Q: What does DFT-r2SCAN give for ScAuSn (No. 194)?
A: The density of states N(E) averaged over approximately E_F ± 0.2 eV is 0.774 states/eV per atom.

Task: estimate the DFT-r2SCAN result for Li2IrSn (No. 216).
Answer: calculated density 8.89 g/cm³, E_coh per atom 3.81 eV atom⁻¹ and DOS at E_F 0.37 per eV per atom

Q: What does r²SCAN+U+rVV10 give for Cr(OH)F2·H2O (No. 36)?
A: The volume is 9 Å³ per atom.

Q: What does DFT-r2SCAN give for LaMg2ScO5 (Cmcm)?
A: The volume is 12 Å³ per atom.

Task: estimate the DFT (LDA) result for LiAsH6 (No. 148) (remark: without LO-TO splitting).
Answer: highest phonon wavenumber at q = 0 (without LO–TO splitting) 1719 cm-1

Q: What does r²SCAN, for the best-conducting or the mean polarisation give for Pd6SiP (No. 38)?
A: The lowest plasmon excitation energy (polarization-averaged or polarized along the best-conducting direction) is 18.18 eV.

Q: What does DFT-r2SCAN give for glaserite-type K3YV2O8?
A: The volume is 16 Å³ per atom.
Experiment gives it a volume of 16.37 Å³/atom (293 K, diffraction).

Q: What does r²SCAN+D4 give for ZnNBr2 (No. 10)?
A: The magnetization M is 0.0 Bohr magnetons per atom.

Task: estimate the GLLB-SC result for ordered GaSe0.5S0.5 (No. 187) (uniaxial ε_[1-100] = +2%, ε_⊥ = 0).
Answer: calculated band gap 1.7 eV

Task: estimate the DFT-r2SCAN result for SrTa4O11 (No. 65).
Answer: volume 14 Å³ per atom
In the lab, SrTa4O11 (P6322) shows a volume of 13.05 Å³/atom (295 K, diffraction).

Q: What does DFT-r2SCAN give for ScAuSi (No. 216)?
A: The magnetization M is 0.0 Bohr magnetons per atom.

Q: What does r²SCAN+rVV10 give for CaHg (No. 166)?
A: The calculated band gap is 0.0 eV.
In the lab, CaHg (B2 (CsCl type), Pm-3m) shows a band gap of 0 eV (a metal, no gap).

Q: What does PBEsol+DMFT at 600 K give for CrO (chromium monoxide) (No. 131) (double counting: following, kelvin: 600)?
A: The magnetic-ion character at the poorer band edge in DMFT, set to 0 if gapless or if a wide band determines the gap is 65 %.

Q: What does DFT-r2SCAN give for Zr5AsP (No. 9)?
A: The calculated density is 6.59 g/cm³, the energy relative to the most stable decomposition products is 96 meV per atom, the E_coh per atom is 5.85 eV atom⁻¹ and the DOS at E_F is 0.58 per eV per atom.

Q: What does r²SCAN with spin-orbit coupling, by independent particles and with the shift to HSE06's gap, where absorption reaches 1 per μm give for Ge2As2Se5 (No. 164) (gap: HSE06, wavelength: 589, thickness: 500)?
A: The threshold energy hν for an absorption coefficient of 1 per μm including the spin-orbit interaction is 0.67 eV.

Q: What does r²SCAN+rVV10 give for KCaBi (No. 62)?
A: The calculated density is 4.29 g/cm³ and the E_coh per atom is 2.77 eV atom⁻¹.

Q: What does PBE0 give for In2AlAs3 (No. 119)?
A: The calculated band gap is 1.7 eV.

Q: What does DFT-r2SCAN give for NbMoHfC (No. 187)?
A: The volume is 15 Å³ per atom.

Q: What does DFT-r2SCAN give for LaPtGe (No. 59)?
A: The formation enthalpy is -1.2 eV atom⁻¹.

Task: estimate the DFT-PBE result for MnP2 (manganese diphosphide) (No. 58).
Answer: largest atomic magnetic moment 0.98 μ_B, saturation magnetization 0.29 T, modulus of the electron spin polarization P(E_F) 100 % and energy advantage of parallel spin alignment over the best alternative arrangement 19.3 meV per magnetic atom

Q: What does WC give for CuAu-ordered In0.5Ga0.5P?
A: The m_e* is 0.09 m_0.
Experiment gives In0.5Ga0.5P (alloy, F-43m) an electron mass of 0.092 m_e (film, optically detected cyclotron resonance).

Q: What does MACE-MPA-0 (machine-learned potential) give for TiAgAl (I4mm)?
A: The formation enthalpy is -0.2 eV atom⁻¹.

Q: What does SCAN give for Li2NaAs (No. 225)?
A: The reciprocal of the direction-averaged inverse hole effective mass is 0.321 m_0, the arithmetic mean of the Voigt and Reuss shear moduli is 27.20 GPa, the VRH-averaged elastic modulus E is 64.45 GPa and the elastic stiffness constant C11 is 65.80 GPa.

Q: What does DFT-PBEsol give for hexagonal niobium diboride (at 6 GPa)?
A: The phonon-induced electrical resistivity parallel to the basal plane at 300 K is 7.837 μΩ-cm, the c-axis electron-phonon resistivity at 300 K is 7.547 μΩ-cm, the dimensionless electron–phonon coupling λ_el-ph is 0.653 and the mean free path of electrons at 300 K is 8.403 nm.
Experimentally, NbB2 (P6/mmm) at ambient pressure has a resistivity of 12 μΩ cm (298 K, probably sintered sample), a resistivity of 32 μΩ cm (300 K) and an electron–phonon coupling constant of 0.36 (polycrystal, by McMillan's formula, McMillan formula from calorimetric Tc and Debye temperature).